AlTiHf [P-3m1]
functional: Meep, on r²SCAN
extinction ratio of the wire-grid polariser at a wavelength of 365 nm: 32.7 dB
pass-axis transmittance of the wire grid at 365 nm: 66 %

WPu3Na4N8 [C2/m]
functional: DFT-r2SCAN
formation energy: -0.87 eV/atom

SrPuO4 [C2/m]
functional: DFT-r2SCAN
theoretical band gap: 0.33 eV

BiSnCsBr6 [P-31c]
functional: DFT-HSE06
ρ: 3.845 g cm⁻³
avg. NN distance r_NN: 2.980 Å
cell length a: 7.626 Å
c: 16.12 Å

C10H24Cl3CuN [P-1]
functional: r²SCAN+rVV10
absolute value of the nuclear quadrupole coupling constant of copper: 41.9 MHz
highest Cu NQR frequency: 21.0 MHz

Au6Ba2GeSi [C2/m]
functional: DFT-r2SCAN
V_zz at the Si nucleus: 1.12 ×10²¹ V/m²
Si quadrupolar asymmetry parameter η_Q: 0.02

Fd-3m YRh2(110) on F-43m GaN(110)
functional: r²SCAN+rVV10 with HSE06 band edges
remark: this method failed a lab check: a barrier's change between two metals on one substrate
φ_Bn: 0.98 eV
φ_Bp: 2.02 eV

lithium metagallate (LiGaO2) [P-3m1]
functional: r²SCAN+rVV10
cell volume per atom: 10.0 A^3/atom
experiment: LiGaO2 (Pna21): volume 10.75 Å³/atom (diffraction)

ScAgTe2 [P2/m]
functional: DFT-HSE06
theoretical band gap: 1.02 eV

CaBa2F8 [C2/m]
functional: DFT-r2SCAN
remark: has imaginary modes
largest imaginary phonon frequency: -128 cm^-1

Mo5Ti3 [C2]
functional: DFT-r2SCAN
resistivity ρ at 300 K: 24.4 μΩ cm

PaRb2Cl4F2 [C2/m]
functional: r²SCAN+rVV10 shifted to the HSE06 gap
static refractive index n(0): 1.62
ion-clamped dielectric constant: 2.62
refractive index at 589 nm: 1.63
static electronic birefringence: 0.065
birefringence Δn at 589 nm: 0.070
V_d: 55

WHfCaO6 [P-31c]
functional: DFT-r2SCAN
formation energy: -3.08 eV/atom

MgCrO4 [Cmcm], O vacancy, site 8f at 0 0.25 0.04
functional: r²SCAN with HSE06 band edges
remark: further charges may be stable
zero-phonon line for electron capture in charge state +2: 2.08 eV
Franck–Condon relaxation energy on electron trapping by the +2 charge state: 0.76 eV
classical CC-diagram barrier to nonradiative electron trapping by a defect of charge +2: 0.57 eV
emission maximum assuming radiative electron capture by a center of charge +2: 1.31 eV

Pt3CoO8 [R-3m], at 300 K
functional: r²SCAN+rVV10
median mean free path of heat-carrying phonons: 220 nm
median v_g of heat-carrying phonons: 3.7 km/s
median relaxation time of heat-carrying phonons: 46 ps

PdPt4CrP [P4/mmm]
functional: DFT-HSE06
remark: doubtful: it includes the strain energy of another functional's geometry
formation energy: -0.51 eV/atom

PuMgCa2O6 [P21/c]
functional: r²SCAN+U
absolute value of the nuclear quadrupole coupling constant of magnesium: 1.52 MHz
highest Mg NQR frequency: 0.446 MHz

Pd3Cs2Se4 [Fmmm]
functional: r²SCAN+rVV10
⟨V_Bader⟩(Cs): 36.4 Å3
⟨V_Bader⟩(Pd): 20.2 Å3
⟨V_Bader⟩(Se): 30.1 Å3

ZnCu2SiTe2S2 [C2], negative charge carriers (e⁻)
functional: r²SCAN with spin–orbit coupling
maximum power factor divided by relaxation time at 300 K: 5.7 ×10¹⁰ W/(m K² s)
maximum power factor divided by relaxation time at 600 K: 22 ×10¹⁰ W/(m K² s)
maximum power factor divided by relaxation time at 900 K: 43 ×10¹⁰ W/(m K² s)

perovskite TiGdO3, neutral Gd vacancy defect (Vac_{Gd}), Gd-rich
functional: r²SCAN+U
net moment change: -4 μ_B

Au4Ho(121) surface [I4/m], Au4Ho termination above Au4Ho
functional: DFT-r2SCAN
surface energy: 1.09 J m-2

Co4Hf2ScSi4 [Immm]
functional: DFT-r2SCAN
magnetic polarization J: 0.12 T
spin polarisation at the Fermi level: -4 %

Cs2AuCdI [P4/nmm], at 6 GPa
functional: DFT-HSE06
softest optical mode frequency at q = 0 (negative if unstable): 14.75 cm^-1

Sc3MnIn2 [P4/mmm]
functional: HISS
remark: doubtful
softest optical mode frequency at q = 0 (negative if unstable): 79.79 cm^-1